First-principles data

Compound, Space group, Method, Remark, Result, experiment
antiperovskite Eu3OPb, -, r2SCAN+rVV10, -, largest atom-resolved magnetic moment 6.68 μB; spontaneous magnetization 1.96 T; magnitude of the spin polarisation P at the Fermi energy 96 %; ferromagnetic stabilization energy relative to the lowest competing magnetic order 25 meV per magnetic atom, -
NiO6Rb3, #15, r2SCAN+U, -, largest atom-resolved magnetic moment 0.81 μB; spontaneous magnetization 0.00 T; ferromagnetic stabilization energy relative to the lowest competing magnetic order -7 meV per magnetic atom, -
BaO3U, #62, r2SCAN+rVV10, -, largest atom-resolved magnetic moment 1.64 μB; spontaneous magnetization 0.27 T, -
layered LiO2V, -, r2SCAN+U, -, largest atom-resolved magnetic moment 1.48 μB; spontaneous magnetization 0.00 T; ferromagnetic stabilization energy relative to the lowest competing magnetic order -57 meV per magnetic atom, -
B5Cr2EuSi, #44, PBE, -, largest atom-resolved magnetic moment 6.46 μB; spontaneous magnetization 0.00 T; magnitude of the spin polarisation P at the Fermi energy 0.0 %; ferromagnetic stabilization energy relative to the lowest competing magnetic order -7 meV per magnetic atom, -
Rb2NbVBr6, P-3m1, r2SCAN+rVV10, -, largest atom-resolved magnetic moment 2.39 μB; spontaneous magnetization 0.00 T; ferromagnetic stabilization energy relative to the lowest competing magnetic order -248 meV per magnetic atom, -
BrCaO6, #11, r2SCAN, -, largest atom-resolved magnetic moment 0.30 μB; spontaneous magnetization 0.00 T; ferromagnetic stabilization energy relative to the lowest competing magnetic order -2 meV per magnetic atom, -
MnNiGeSb, P3m1, r2SCAN+rVV10, -, largest atom-resolved magnetic moment 3.71 μB; spontaneous magnetization 0.00 T; magnitude of the spin polarisation P at the Fermi energy 0.0 %; ferromagnetic stabilization energy relative to the lowest competing magnetic order -52 meV per magnetic atom, -
BMoO4, #141, r2SCAN+U, -, largest atom-resolved magnetic moment 0.58 μB; spontaneous magnetization 0.00 T; ferromagnetic stabilization energy relative to the lowest competing magnetic order -44 meV per magnetic atom, -
Cl2Cr3F6V, #12, r2SCAN+rVV10, -, largest atom-resolved magnetic moment 3.13 μB; spontaneous magnetization 0.43 T; ferromagnetic stabilization energy relative to the lowest competing magnetic order -2 meV per magnetic atom, -
Mo2O3, R-3c, r2SCAN+U, -, largest atom-resolved magnetic moment 1.70 μB; spontaneous magnetization 0.00 T, -
CuNb16Ti, #162, r2SCAN, the magnetic order is undecided, largest atom-resolved magnetic moment 0.48 μB; spontaneous magnetization 0.04 T; magnitude of the spin polarisation P at the Fermi energy 1 %; ferromagnetic stabilization energy relative to the lowest competing magnetic order 0.1 meV per magnetic atom, -
Fe3N4Zr, #221, r2SCAN, -, largest atom-resolved magnetic moment 3.57 μB; spontaneous magnetization 0.00 T; magnitude of the spin polarisation P at the Fermi energy 0.0 %; ferromagnetic stabilization energy relative to the lowest competing magnetic order -81 meV per magnetic atom, -
Ca4MnS5, #129, r2SCAN, -, largest atom-resolved magnetic moment 3.90 μB; spontaneous magnetization 0.00 T; ferromagnetic stabilization energy relative to the lowest competing magnetic order -569.8 meV per magnetic atom, -
GeMn3N, #140, r2SCAN, -, largest atom-resolved magnetic moment 3.24 μB; spontaneous magnetization 0.60 T; magnitude of the spin polarisation P at the Fermi energy 24 %; ferromagnetic stabilization energy relative to the lowest competing magnetic order -220 meV per magnetic atom, "saturation moment per atom = 0.158 μB (T4 tetragonal, approximate, extrapolated to 0 K and infinite field)"
Mn2RbTe2, #69, r2SCAN, -, largest atom-resolved magnetic moment 3.94 μB; spontaneous magnetization 0.00 T; magnitude of the spin polarisation P at the Fermi energy 0.0 %, -
Mn2VO6, P42/mnm, r2SCAN, -, largest atom-resolved magnetic moment 2.45 μB; spontaneous magnetization 0.00 T; ferromagnetic stabilization energy relative to the lowest competing magnetic order -6 meV per magnetic atom, -
F4KMo, #71, PBE, -, largest atom-resolved magnetic moment 0.83 μB; spontaneous magnetization 0.00 T; ferromagnetic stabilization energy relative to the lowest competing magnetic order -557 meV per magnetic atom, -
GeMn, #194, r2SCAN, -, largest atom-resolved magnetic moment 3.32 μB; spontaneous magnetization 1.10 T; magnitude of the spin polarisation P at the Fermi energy 25 %, "GeMn (B20, P213): ordered moment = 1.81 μB (for Mn, neutron powder diffraction); GeMn (cubic B20 (FeSi type), P213): saturation moment per atom = 1 μB (ceramic, high-field magnetisation)"
Mn3S2Se, #71, HSE06, -, largest atom-resolved magnetic moment 4.45 μB; spontaneous magnetization 0.00 T; ferromagnetic stabilization energy relative to the lowest competing magnetic order -69 meV per magnetic atom, -
Cs2UI4Br2, I4/mmm, r2SCAN+rVV10, -, largest atom-resolved magnetic moment 2.01 μB; spontaneous magnetization 0.00 T; ferromagnetic stabilization energy relative to the lowest competing magnetic order -1.1 meV per magnetic atom, -
Bi2Fe2O9Sr3, #139, r2SCAN+U, -, largest atom-resolved magnetic moment 3.71 μB; spontaneous magnetization 0.00 T; magnitude of the spin polarisation P at the Fermi energy 0.0 %; ferromagnetic stabilization energy relative to the lowest competing magnetic order -177 meV per magnetic atom, -
Ba2MnS3, #62, r2SCAN+rVV10, -, largest atom-resolved magnetic moment 4.09 μB; spontaneous magnetization 0.00 T; ferromagnetic stabilization energy relative to the lowest competing magnetic order -51 meV per magnetic atom, "ordered moment = 3.38 μB (orthorhombic Pnma, single crystal, for Mn, 4 K, single-crystal neutron diffraction)"
BGdIrNi3, #191, r2SCAN, the magnetic order is undecided, largest atom-resolved magnetic moment 7.04 μB; spontaneous magnetization 0.97 T; magnitude of the spin polarisation P at the Fermi energy 32 %; ferromagnetic stabilization energy relative to the lowest competing magnetic order 0.0 meV per magnetic atom, -